Simulation summary

r²SCAN predicts that Sc4Ru2CuGa [R-3m] has an atomic volume of 17.0 Å3/atom.
LDA predicts that CaSnN2 [I-42d] has an atomic volume of 15.2 Å3/atom.
vdW-DF2 predicts that BiBr3 [P2_1/c] (-1% uniaxial strain along [010]) has an atomic volume of 36.7 Å3/atom. As measured, unstrained BiBr3 (C2/m) has a volume of 36.37 Å³/atom (diffraction).
r²SCAN predicts that La2Cu6P5 [I4/mmm] has an atomic volume of 16.3 Å3/atom.
r²SCAN gives PbCdSe2 [P4/mmm] an atomic volume of 26.3 Å3/atom.
r2SCAN+U predicts that SrMnO2 [P3m1] has an atomic volume of 15.6 Å3/atom.
PBEsol gives ScZrNi2 [Fm-3m] an atomic volume of 15.6 Å3/atom.
r²SCAN gives CaNi3Ga2 [P6/mmm] an atomic volume of 14.8 Å3/atom.
r²SCAN gives Ni2InGa2 [P-3m1] an atomic volume of 15.1 Å3/atom.
r2SCAN+rVV10 predicts that C24H30N6O6S4 [P-1] has an atomic volume of 9.8 Å3/atom.
r²SCAN gives Fe3Ir13 [Amm2] an atomic volume of 13.9 Å3/atom.
HSE06 gives Cd4Hg2SeTe5 [Cm] an atomic volume of 34.3 Å3/atom.
r²SCAN gives AgAsO3 [Pn-3] (no spin) an atomic volume of 11.4 Å3/atom. Measurements on AgAsO3 (Pca21) find a volume of 13.57 Å³/atom (diffraction).
PBEsol predicts that AgHgF3 [Pm-3m] has an atomic volume of 17.7 Å3/atom.
r2SCAN+U predicts that ZnNiCrO4 [Imma] has an atomic volume of 10.1 Å3/atom.
PBEsol predicts that Ga3AlNSb2As [Pm] has an atomic volume of 21.5 Å3/atom.